DFT-r2SCAN predicts that HfTiMoCu (P4mm) has a shear elastic modulus of 46.8 GPa, a modulus of elasticity of 127 GPa, a ν of 0.36, a calculated density of 9.82 g/cc, a bulk modulus of 146 GPa and a universal elastic anisotropy index of 0.13.

r²SCAN+rVV10 predicts that CeHf<sub>3</sub>O<sub>8</sub> (P-1) has a shear elastic modulus of 74 GPa and a modulus of elasticity of 190 GPa.

r²SCAN+U predicts that Li<sub>2</sub>FeBr<sub>4</sub> (Cmmm) has a shear elastic modulus of 13.9 GPa, a modulus of elasticity of 34.5 GPa, a ν of 0.25, a calculated density of 3.94 g/cc, a bulk modulus of 22.2 GPa and a universal elastic anisotropy index of 0.28.

r²SCAN+U predicts that CuMn2Fe3(PO4)6 (P1) has a shear elastic modulus of 46.6 GPa, a modulus of elasticity of 123 GPa, a ν of 0.32, a calculated density of 3.56 g/cc, a bulk modulus of 107 GPa and a universal elastic anisotropy index of 0.86.

DFT-r2SCAN gives Fe<sub>4</sub>Al<sub>3</sub>Si (P4/mmm) a shear elastic modulus of 108 GPa and a modulus of elasticity of 266 GPa.

r²SCAN+rVV10 gives matlockite-type BaBrF (P4/nmm) a shear elastic modulus of 20.7 GPa, a modulus of elasticity of 53.8 GPa, a ν of 0.30, a calculated density of 5.25 g/cc, a bulk modulus of 44.9 GPa and a universal elastic anisotropy index of 0.40. Measurements on it find a density of 4.96 g/cm³ (tetragonal) and a bulk modulus of 42 GPa (powder, high-pressure X-ray diffraction).

DFT-r2SCAN predicts that Hf<sub>5</sub>GaSb<sub>3</sub> (P6<sub>3</sub>/mcm) has a shear elastic modulus of 73.5 GPa, a modulus of elasticity of 185 GPa, a ν of 0.26, a calculated density of 12 g/cc, a bulk modulus of 128 GPa and a universal elastic anisotropy index of 0.14. In the lab, it shows a density of 12.398 g/cm³ (hexagonal, X-ray density).

DFT-r2SCAN predicts that Co<sub>5</sub>Al (Cmmm) has a shear elastic modulus of 104 GPa, a modulus of elasticity of 264 GPa, a ν of 0.27, a calculated density of 7.90 g/cc, a bulk modulus of 188 GPa and a universal elastic anisotropy index of 1.3.

DFT-r2SCAN gives Ni<sub>2</sub>ZrSb (P6<sub>3</sub>/mmc) a shear elastic modulus of 68.0 GPa, a modulus of elasticity of 178 GPa, a ν of 0.31, a calculated density of 8.68 g/cc, a bulk modulus of 156 GPa and a universal elastic anisotropy index of 0.11.

r²SCAN+U gives NiCo(TeO3)2 (C2) a shear elastic modulus of 22.9 GPa, a modulus of elasticity of 59.3 GPa, a ν of 0.30, a calculated density of 5.44 g/cc, a bulk modulus of 39.1 GPa and a universal elastic anisotropy index of 2.8.

DFT-r2SCAN predicts that Ag<sub>2</sub>BeSnSe<sub>4</sub> (I-4) has a shear elastic modulus of 17 GPa and a modulus of elasticity of 48 GPa.

DFT-r2SCAN predicts that VFe<sub>11</sub>Si<sub>4</sub> (R-3m) has a shear elastic modulus of 83.1 GPa, a modulus of elasticity of 214 GPa, a ν of 0.29, a calculated density of 7.28 g/cc, a bulk modulus of 170 GPa and a universal elastic anisotropy index of 2.8.

DFT-r2SCAN gives MnFe<sub>2</sub>Sn<sub>3</sub> (Cmmm) a shear elastic modulus of 52 GPa.

DFT-r2SCAN predicts that Zr2GeTe (R3m) has a shear elastic modulus of 59 GPa and a modulus of elasticity of 148 GPa.

DFT-r2SCAN predicts that Ca<sub>5</sub>Cu<sub>2</sub>Zn (I4/mcm) has a shear elastic modulus of 15.0 GPa, a modulus of elasticity of 38.9 GPa, a ν of 0.29, a calculated density of 2.94 g/cc, a bulk modulus of 31.2 GPa and a universal elastic anisotropy index of 0.15.

DFT-r2SCAN predicts that CaFeSn<sub>3</sub> (Pm-3n) has a shear elastic modulus of 26 GPa and a modulus of elasticity of 68 GPa.